Computed values

## Pb2SnSTe2 (space group P3m1), at 3 GPa
r²SCAN results
remark: without LO-TO splitting
highest optical phonon frequency at Γ: 189 cm^-1

## A15 PtCr3, at 1.5 GPa
PBEsol results
remark: without LO-TO splitting
highest optical phonon frequency at Γ: 260 cm^-1

## Pt2Mo-type Ni2V
PBEsol results
remark: without LO-TO splitting
highest optical phonon frequency at Γ: 279 cm^-1

## InGa6P7 (space group R3m), +2% biaxial strain in the (0001) plane, other dimensions held
MACE-MPA-0 (machine-learned potential) results
remark: without LO-TO splitting
highest optical phonon frequency at Γ: 351 cm^-1

## sphalerite-type cadmium telluride, at 3 GPa
PBEsol results
remark: without LO-TO splitting
highest optical phonon frequency at Γ: 158 cm^-1
lab value: CdTe (F-43m) at ambient pressure: highest zone-centre phonon = 141 cm⁻¹ (Raman scattering)

## Au4CaSb2 (space group No. 166)
HSE06 results
remark: without LO-TO splitting
highest optical phonon frequency at Γ: 156 cm^-1

## NbHf3C3N (space group No. 38)
PET-MAD-S 1.6 (machine-learned potential) results
remark: without LO-TO splitting
highest optical phonon frequency at Γ: 680 cm^-1

## WZr3Si2 (space group No. 42)
PET-OMAD-S (machine-learned potential) results
remark: without LO-TO splitting
highest optical phonon frequency at Γ: 374 cm^-1

## SnZnMg2O4 (space group No. 12)
PBEsol results
remark: doubtful: it relaxed to a cell whose proportions differ from the given one's by over 8%; without LO-TO splitting
highest optical phonon frequency at Γ: 520 cm^-1

## Al3CuTa4 (space group No. 156)
EAM (force field) results
remark: without LO-TO splitting
highest optical phonon frequency at Γ: 252 cm^-1

## SnGa2PdCa (space group No. 107)
HSE06 results
remark: without LO-TO splitting
highest optical phonon frequency at Γ: 186 cm^-1

## ordered K0.5Li2.5H2At (space group No. 21)
r²SCAN results
remark: without LO-TO splitting
highest optical phonon frequency at Γ: 904 cm^-1

## Ga3In2BP6 (space group No. 25)
PBEsol results
remark: without LO-TO splitting
highest optical phonon frequency at Γ: 602 cm^-1

## ordered In2Si0.5Ge1.5O7 (space group No. 166)
r²SCAN results
remark: without LO-TO splitting
highest optical phonon frequency at Γ: 852 cm^-1

## BaVS3 (space group Cmc21)
r²SCAN results
remark: without LO-TO splitting
highest optical phonon frequency at Γ: 471 cm^-1
lab value: BaVS3 (P63/mmc): highest zone-centre phonon = 365 cm⁻¹ (single crystal, 280 K, Raman scattering)

## TiMnCoGe (space group F-43m)
r²SCAN results
remark: without LO-TO splitting
highest optical phonon frequency at Γ: 298 cm^-1

## ordered SrRu2SiAs0.5P0.5 (space group No. 38)
PBEsol results
remark: without LO-TO splitting
highest optical phonon frequency at Γ: 398 cm^-1

## Zn3Cd3S2Te4 (space group No. 156), +3.38% [1-100]/[0001] shear strain
Stillinger-Weber (force field) results
remark: without LO-TO splitting
highest optical phonon frequency at Γ: 390 cm^-1

## C40 titanium disilicide (space group No. 180)
r²SCAN results
remark: without LO-TO splitting
highest optical phonon frequency at Γ: 394 cm^-1

## TaNa3Se4 (space group No. 121), at 3 GPa
r2SCAN+D3(BJ)-ATM results
remark: without LO-TO splitting
highest optical phonon frequency at Γ: 293 cm^-1

## CuBaGe3 (space group No. 107)
PBEsol results
remark: without LO-TO splitting
highest optical phonon frequency at Γ: 204 cm^-1

## double perovskite barium manganese tungstate
r2SCAN+U results
remark: without LO-TO splitting
highest optical phonon frequency at Γ: 815 cm^-1
lab value: highest zone-centre phonon = 810 cm⁻¹ (powder, Raman)

## CdScCsI6 (space group No. 149)
PBEsol results
remark: without LO-TO splitting
highest optical phonon frequency at Γ: 219 cm^-1

## Cu6Pt (space group No. 69)
MACE-MPA-0 (machine-learned potential) results
remark: without LO-TO splitting
highest optical phonon frequency at Γ: 239 cm^-1

## BiMgBaF (space group No. 129), -2% (001) biaxial strain
r²SCAN results
remark: without LO-TO splitting
highest optical phonon frequency at Γ: 279 cm^-1

## HfSiP2 (space group No. 6)
HSE06 results
remark: without LO-TO splitting
highest optical phonon frequency at Γ: 524 cm^-1

## Y2SbO2 (space group No. 139), in the unit cell of Y2BiO2
HSE06 results
remark: without LO-TO splitting
highest optical phonon frequency at Γ: 537 cm^-1

## TiMgN2 (space group No. 62)
r²SCAN results
remark: without LO-TO splitting
highest optical phonon frequency at Γ: 756 cm^-1

## Hf2Te (space group C2/m)
r²SCAN results
remark: without LO-TO splitting
highest optical phonon frequency at Γ: 181 cm^-1

## KCuGaBO4 (space group I-4)
r²SCAN results
remark: without LO-TO splitting
highest optical phonon frequency at Γ: 855 cm^-1

## Zn3S2Te (space group No. 119)
PET-OMat-S (machine-learned potential) results
remark: without LO-TO splitting
highest optical phonon frequency at Γ: 290 cm^-1

## magnesium hydroxyfluoride (space group No. 62)
r²SCAN results
remark: without LO-TO splitting
highest optical phonon frequency at Γ: 3813 cm^-1